DFT results

(001) gamma-MnO₂ surface (C2/m), 19.6 Å film / r²SCAN+rVV10 (remark: not the ground state) / surface ionization energy 7.3 eV
SnMg₃Cs₂P₄ (P3̄m1) / r²SCAN+rVV10 / net magnetic moment μ 0.0 Bohr magnetons per atom
Zn₃CoZr₄ (P4/mmm) / DFT-r2SCAN / plasma frequency 2.03 eV / v_F,rms 2.46 ×10⁵ m/s / figure of merit ρ_0λ 32.1 ×10⁻¹⁶ Ω m² / minimum unscreened plasma frequency 1.19 eV / largest principal value of ω_p 2.34 eV / figure of merit ρλ along the optimal transport axis 24.6 ×10⁻¹⁶ Ω m²
ScPt2Si (Cmcm), (010) surface, 14.6 Å film / DFT-PBEsol / density of electronic states g(E) within roughly 0.2 eV on either side of the Fermi level 0.283 states/eV per atom
Nd₅SbTe₄ (I4/m) / r²SCAN+rVV10 / compression modulus 64 GPa
AgIrY₂ (Fm3̄m) / DFT-r2SCAN / E_f -0.6 eV per atom
InCr₂B₂ (Cmmm), +1.5% uniaxial strain along [010] / SevenNet-l3i5 (machine-learned potential) / E_strained − E_unstrained 0.830 meV atom⁻¹ / σ_uniaxial (tensile > 0) 1.578 GPa
InSb (P4/nmm) / DFT-PBEsol / volume 28 Å³/atom; vs measured: InSb (F-43m): volume = 34.12 Å³/atom (diffraction)
Sr2MoO5 (P1) / DFT-r2SCAN / B/G ratio 1.90 / longitudinal sound velocity 4.71 km/s / transverse sound velocity 2.62 km/s / mean sound speed 2.92 km/s / Debye temp. 342 K / amorphous limit of the lattice thermal conductivity 0.86 W/mK
MoSr₂Na₂O₆ (C2/m) / DFT-r2SCAN / E_f -2.4 eV per atom
MgAs2O6 (C2/m) / DFT-PBEsol / frequency of the lowest Γ-point optical mode (negative values denote imaginary frequencies) 88.63 1/cm / average electronic part of the relative permittivity 3.474 / n_∞ (orientational average) 1.864
Li3FeAl2O6 (C2/m) / r²SCAN+U shifted to the HSE06 gap / long-wavelength index of refraction 1.81 / electronic part of the relative permittivity (ε_el) 3.29 / refractive index at 589 nm 1.85 / optical anisotropy Δn in the long-wavelength limit 0.083 / birefringence Δn at 589 nm 0.094 / Abbe number (ν_d) 34